1. Ta2Nb3Mo2 (space group R-3m): r2SCAN energy above the convex hull 11 meV/atom, cohesive energy (E_coh) 6.74 eV per atom, N(EF) 0.94 per eV per atom, Sommerfeld parameter γ from the bare DOS at EF 15.47 mJ/(mol K²), mass per unit volume 11.46 g/cc, formation energy per atom including spin-orbit coupling -0.107 eV per atom
2. MoV6Ge (space group Pm-3): PBEsol+DMFT linear specific heat coefficient γ 15.864 mJ/(mol K²)
3. Ni3Sn (space group P63/mmc): PBEsol+DMFT linear specific heat coefficient γ 7.016 mJ/(mol K²) [expt.: Sommerfeld coefficient = 9 mJ/(mol K²) (from the heat capacity, on a polycrystal)]
4. NiB (space group Pnma): r2SCAN heat capacity at 50 K and constant volume 3.8 J/(mol K), heat capacity at 100 K and constant volume 14.2 J/(mol K), heat capacity at 200 K and constant volume 28.8 J/(mol K), heat capacity at 298 K and constant volume 37.0 J/(mol K), heat capacity at 600 K and constant volume 45.8 J/(mol K), heat capacity at 1000 K and constant volume 48.4 J/(mol K) [expt.: NiB (Cmcm): heat capacity = 34.63 J/(mol K) (298.15 K)]
5. Ir5Ru (space group P4/mmm), (1 1 0) surface plane, t_film = 5.7 Å: PBEsol+DMFT linear specific heat coefficient γ 16.944 mJ/(mol K²)
6. Ag2CaP4O12 (space group P4/nbm): r2SCAN 50 K vibrational entropy 38 J/(mol K), 100 K vibrational entropy 112 J/(mol K), 200 K vibrational entropy 251 J/(mol K), 298 K vibrational entropy 365 J/(mol K), 600 K vibrational entropy 619 J/(mol K), 1000 K vibrational entropy 840 J/(mol K)
7. Cu3Sn with Ni substituted for 9 of the 30 Cu atoms and Al for 3 of the 10 Sn atoms: r2SCAN excess volume relative to the pure elements -9.99 %, heat of formation -0.114 eV/atom, signed distance to the convex hull of competing phases (negative if stable) 0.072 eV/atom
8. Al3PdIr2Zr3 (space group P-62m): r2SCAN energy above the convex hull 10 meV/atom, cohesive energy (E_coh) 6.09 eV per atom, N(EF) 0.41 per eV per atom, Sommerfeld parameter γ from the bare DOS at EF 8.82 mJ/(mol K²), mass per unit volume 8.96 g/cc, formation energy per atom including spin-orbit coupling -0.957 eV per atom